r2SCAN predicts that Fe4Hf5Sc in #123 has a magnetic polarization J of 0.22 T and a spin polarisation P(EF) of 54 %.
r2SCAN predicts that cubic Laves phase Pt2Na has a compression modulus of 140 GPa.
r2SCAN gives CuRhCoGe in #216 an absorptive part of the interband relative permittivity at 0.5 eV of 52, an absorptive part of the interband relative permittivity at 0.75 eV of 52, an absorptive part of the interband relative permittivity at 1 eV of 51, an absorptive part of the interband relative permittivity at 1.25 eV of 32, an absorptive part of the interband relative permittivity at 1.5 eV of 22 and an absorptive part of the interband relative permittivity at 2 eV of 16.
r2SCAN gives RuMgSi2 in #63 an absorption cross section per unit volume of a small sphere in water from 400 to 700 nm of 8.5 μm²/μm³ and an absorption cross section per unit volume of a small sphere in water from 700 to 1350 nm of 5.0 μm²/μm³.
r2SCAN+rVV10 gives TlBiHgCl6 in P-31c an energy above hull (E_hull) of 44 meV/atom, a cohesive energy of the solid of 2.58 eV/atom, a ρ_calc of 4.87 g/cm3 and a SOC-corrected formation energy of -1.004 eV/atom.
r2SCAN+rVV10 shifted to the HSE06 gap gives C26H24N6O8 in P-1 a refractive index at 589 nm normal to the bc plane of 1.75, a principal refractive index at 589 nm (23° from b) of 1.87 and a refractive index at 589 nm at 30° to the c axis of 2.03.
r2SCAN predicts that InCuHf4C2 in #187 has a width of the hyperbolic region of 0.00 eV and an interband ε2 averaged over 800–2500 nm of 32.
r2SCAN+SOC predicts that hole carriers in α-BeBr2 has a thermopower at 600 K for a doping level of 1e+18 cm⁻³ of 791 μV K⁻¹, a thermopower at 600 K for a doping level of 1e+19 cm⁻³ of 592 μV K⁻¹, a thermopower at 600 K for a doping level of 1e+20 cm⁻³ of 394 μV K⁻¹ and a thermopower at 600 K for a doping level of 1e+21 cm⁻³ of 198 μV K⁻¹.
r2SCAN+rVV10 predicts that Np3URb3Se8 in #166 has an E(VB) − E(VB−1) in the spin channel of the valence-band maximum of 0.10 eV.
r2SCAN+rVV10 gives RhAgNa2Br6 in #146 a computed electronic band gap of 1.38 eV.
r2SCAN gives AgY2O4 in #139 a principal EFG component Vzz at the Y site of 5.78 ×10²¹ V/m², a quadrupole asymmetry parameter for yttrium of 0.00, a principal EFG component Vzz at the Ag site of 16.1 ×10²¹ V/m² and a quadrupole asymmetry parameter for silver of 0.00.
HSE06 gives the (C_Si + Mg_Si) complex in α-quartz SiO2 (remark: C_Si–Mg_Si can rearrange into a lower defect; the host may rearrange around Mg_Si(0)) a pairing energy (positive if bound) for neutral defects of 1.53 eV.
r2SCAN gives SnInPt5 in #123 a compression modulus of 191 GPa.
HSE06+D3 gives Cu5Se3 in #59 a formation energy from the elements of -0.16 eV/atom.
r2SCAN gives CuNbO3 in P21/c (-0.8% biaxial strain in the (100) plane) a computed smallest valence-to-conduction band gap at the same k-point of 1.003 eV. Measurements on unstrained CuNbO3 (C2/m) find a smallest direct gap of 2.09 eV (powder, diffuse reflectance).
HSE06 predicts that P substituting for Si at the type-A NiSi2(111)/Si(111) interface (1.95×10¹⁴ cm⁻²) (remark: a lone dopant may differ; an idealized interface; the same calculation in r2SCAN failed its lab check) has an n-type Schottky barrier ΦBn of 0.05 eV and a valence-band Schottky barrier of 1.10 eV.
HSE06 predicts that Nb2KRbTe4 in #164 has a computed electronic band gap of 1.04 eV.
r2SCAN+rVV10 with HSE06 band edges gives P4bm Ba2TiSi2O8(110) on Pnma YCuS2(100) a ΔEv (Ba2TiSi2O8 relative to YCuS2) of -2.60 eV and a ΔEc (Ba2TiSi2O8 relative to YCuS2) of 0.611 eV.
r2SCAN+rVV10 predicts that BaAs2F12 in #1 has a single-crystal elastic constant C11 of 36.1 GPa, a single-crystal elastic constant C12 of 15.5 GPa, a single-crystal elastic constant C13 of 10.7 GPa, a single-crystal elastic constant C22 of 41.0 GPa, a single-crystal elastic constant C23 of 8.6 GPa and a single-crystal elastic constant C33 of 32.2 GPa.
r2SCAN predicts that rocksalt BaTe in #225 has a relative energy of the sphalerite-type modification of 330 meV/atom.
r2SCAN shifted to the HSE06 gap gives melilite-type Be2Pr2GeO7 (remark: 4f levels left out) a direct optical absorption onset E_onset at 1 μm⁻¹ of 6.28 eV, a computed blueshift of the absorption onset from the bandgap of 0.19 eV, a direct optical absorption onset E_onset at 10 μm⁻¹ of 6.80 eV, an α_dir(589 nm) of 0.00 per μm and an ideal solar cell efficiency η (thickness L = 0.5 μm, direct absorption) of 0.0 %.
r2SCAN+rVV10 gives Si2Se in #74 a compression modulus of 68 GPa.
r2SCAN gives Bi2SrO6 in #193 (at 600 kelvin) a cutoff frequency for 50% of the phonon heat transport of 47 cm-1 and a cutoff frequency for 90% of the phonon heat transport of 187 cm-1.
r2SCAN gives La8IrCu2 in C2/m a Cu 3d orbital occupancy per atom of 9.6 and a barycentre of the filled part of the Cu 3d band referenced to the Fermi energy of -3.17 eV.
r2SCAN predicts that HfNiCu in I4mm has a real part ε1 of the complex permittivity for 633 nm light of 15 and an ε2 at 633 nm of 14.
r2SCAN+rVV10 gives Au(100)/NiO(100) (remark: this method failed a lab check: work of separation) a work of separation of 1.28 J m⁻².
PET-OMat-S (machine-learned potential) gives Hg5S2SeTe2 in #12 (remark: without LO-TO splitting) an ω_max(Γ) of 193 cm-1.
r2SCAN predicts that Cu5Mg in #189 has a g(EF) of 0.29 per eV per atom.
r2SCAN+U gives MgCoTiAs3O12 in #161 a compression modulus of 123 GPa.
HSE06 gives the (11-20) AlGa3P2Sb2 surface in #156 (6.1 Å slab) a conduction band minimum below the vacuum level of 4.43 eV.
r2SCAN gives BaMgMo2O8 in P-3m1 a bulk-to-shear modulus ratio of 2.50, a compressional wave velocity of 4.86 km s⁻¹, a vt of 2.48 km s⁻¹, a mean acoustic wave velocity of 2.78 km s⁻¹, a Debye temperature TD of 323 K and a theoretical minimum κL of 0.83 W m⁻¹ K⁻¹.
r2SCAN gives TaLiO3 in #99 a closest Ta–O contact distance of 1.82 angstrom and a closest Li–O contact distance of 2.10 angstrom.